| formula | space group | case | theory | remark | formation energy per atom [eV atom⁻¹] | expt. |
|---|---|---|---|---|---|---|
| Mn<sub>2</sub>NiSe<sub>4</sub> | Fd-3m | - | r²SCAN | - | -0.66 | - |
| GaNi<sub>2</sub>BaGe | Pnma | - | r2SCAN+rVV10 | - | -0.45 | - |
| CuLuAs<sub>2</sub> | P4/nmm | - | r²SCAN | - | -0.84 | - |
| Sc<sub>2</sub>CuKS<sub>4</sub> | Cmcm | - | HSEsol | - | -1.75 | - |
| rock-salt CsH | Fm-3m | - | r2SCAN+rVV10 | - | -0.29 | formation enthalpy = -13.48 kcal/mol (298 K, dissociation pressure) |
| RhNaGe | I4/mmm | - | r²SCAN | - | -0.29 | - |
| TiMoN | I41md | - | MACE-MPA-0 (machine-learned potential) | - | -0.88 | - |
| ε-Ti2N | P42/mnm | - | LAK | doubtful: it includes the strain energy of another functional's geometry | -1.35 | formation enthalpy = -397.4 kJ/mol, or -1.373 eV/atom (handbook value quoted as experimental) |
| LiNbO2 | P63/mmc | - | r2SCAN+rVV10 | - | -2.65 | - |
| Nb<sub>2</sub>TaWC<sub>4</sub> | P4/mmm | - | MACE-MPA-0 (machine-learned potential) | - | -0.38 | - |
| Ga<sub>5</sub>TlSc<sub>2</sub> | Cmmm | - | r²SCAN | - | -0.39 | - |
| AlSeCl<sub>7</sub> | R3m | - | r2SCAN+rVV10 | - | -1.10 | - |
| PbGaY | P-62m | - | DFT-LDA | doubtful: it includes the strain energy of another functional's geometry | -0.44 | - |
| Ag<sub>5</sub>CaP | P4/nmm | - | r²SCAN | - | -0.33 | - |
| TiSi<sub>2</sub>C<sub>3</sub> | I-4m2 | - | GGA-PBEsol | - | -0.11 | - |
| Cr<sub>5</sub>W<sub>2</sub> | C2/m | - | r²SCAN | - | 0.29 | - |
| YMnCo4 | F-43m | - | r²SCAN | - | -0.12 | - |
| LiMn2F7 | C2/c | - | r2SCAN+U | - | -2.86 | - |
| VAlBa<sub>2</sub>S<sub>6</sub> | P4/mmm | - | GGA-PBE | - | -1.23 | - |
| RbBr<sub>2</sub>F | P4/mmm | - | r2SCAN+rVV10 | - | -1.48 | - |
| TlBiHf2O6 | Pmc21 | - | r²SCAN | - | -2.67 | - |
| Au2XeSe | P4/nmm | - | r2SCAN+D4 | - | 0.02 | - |
| pyrochlore-type Zr<sub>2</sub>La<sub>2</sub>O<sub>7</sub> | - | - | r²SCAN | - | -3.80 | formation enthalpy = -4102 kJ/mol (powder, 298 K, high-temperature oxide melt drop solution calorimetry) |
| Ge<sub>3</sub>SiAs<sub>4</sub>Se<sub>4</sub> | Pnn2 | - | r2SCAN+rVV10 | - | -0.23 | - |
| Ga<sub>5</sub>Te<sub>6</sub>Cl<sub>3</sub> | Pm | - | r2SCAN+rVV10 | - | -0.67 | - |
| NiSi<sub>4</sub> | P3m1 | no spin | r²SCAN | - | -0.08 | - |
| 3R-CaSi<sub>2</sub> | R-3m | - | GGA-PBEsol | - | -0.42 | CaSi2 (C12, R-3m): formation enthalpy = -151 kJ/mol (298 K) |
| NbVN<sub>2</sub> | P-6m2 | - | revPBE | - | -1.10 | - |
| NbNiB2 | Pnma | - | GGA-PBE | - | -0.40 | - |
| LiVO2 | I41/amd | - | r2SCAN+U | - | -2.48 | - |
| As<sub>2</sub>Se<sub>3</sub> | - | nanosheet | RPBE+D3 | doubtful: it includes the strain energy of another functional's geometry | 0.00 | - |
| Al<sub>3</sub>Ti<sub>5</sub>Zr | P-6m2 | - | r²SCAN | - | -0.34 | - |